DFT results

| formula | space group | system | theory | result | experiment |
|---|---|---|---|---|---|
| AuRbSnTe3 | P4cc, no. 103 | - | r2SCAN+rVV10 | mean atomic volume 35.6 Å^3/atom | - |
| D03 Fe3Ge | - | - | PBE | max. atomic moment 2.56 μB; J_s 1.36 T; spin polarization ratio at the Fermi energy (absolute value) 13 %; lowest energy among non-FM spin configurations, referenced to FM 60 meV per magnetic atom | saturation moment per atom = 1.323 μB (saturation magnetisation); Fe3Ge (Pm-3m): ordered moment = 2.2 μB (for Fe, magnetization and Mossbauer spectroscopy) |
| D022 NbAl3 | I4/mmm | - | r²SCAN | enthalpy of formation -0.49 eV/atom | - |
| rock-salt LaP | Fm-3m, no. 225 | - | PET-OMAD-S (machine-learned potential) | incompressibility 68 GPa | bulk modulus = 67 GPa |
| BGaP2 | P3m1, no. 156 | at 3 gigapascals | GW (G0W0 from PBE) | computed VBM–CBM gap 0.91 eV | - |
| BInLa3 | Pm-3m, no. 221 | - | r²SCAN | ρ 5.89 g/cm3; formation energy ΔE_cp relative to the most competing phases 196 meV/atom; cohesive energy (E_coh) 4.35 eV/atom; density of states at the Fermi level 1.05 per eV per atom | - |
| TaSSe | R3m | sheet, 3 layers | PBE+D3(BJ) | energy of cleavage 0.59 J/m² | - |
| AlC2Ta | R-3m, no. 166 | - | r²SCAN | mean atomic volume 10.4 Å^3/atom | - |